HfVFe (space group Imma) was studied in DFT-r2SCAN, where its magnitude of ms(Hf) with SOC equals 0.17 μB, its magnitude of ms(V) with SOC equals 0.95 μB, its magnitude of ms(Fe) with SOC equals 2.05 μB and its net spin moment with SOC equals 0.48 μB per formula unit.

Valence-band holes in BaBiO(BO₃) (space group Pnma) was studied in r2SCAN+SOC (remark: The holes are so heavy that they may hop rather than move in bands, which the calculation assumes), where its S (300 K, doping 1e+18 cm⁻³) equals 778 μV/K, its S (300 K, doping 1e+19 cm⁻³) equals 579 μV/K, its S (300 K, doping 1e+20 cm⁻³) equals 381 μV/K and its S (300 K, doping 1e+21 cm⁻³) equals 183 μV/K.

CoB (space group Pnma) was studied in BEEF-vdW, where its length of lattice vector a equals 5.191 angstrom, its lattice parameter b equals 3.059 angstrom and its c-axis lattice parameter equals 3.932 angstrom. When CoB (Pnma) is measured, a = 5.25, b = 3.042, c = 3.956 Å (powder X-ray diffraction, on the paper's own axes).

Within DFT-r2SCAN, Ga₂C (space group R3̄m) is found to have a mass per unit volume of 6.09 g cm⁻³, an energy above the convex hull of competing phases of 472 meV atom⁻¹, an atomization energy per atom of 3.96 eV per atom and a density of states at the Fermi energy of 0.12 per eV per atom.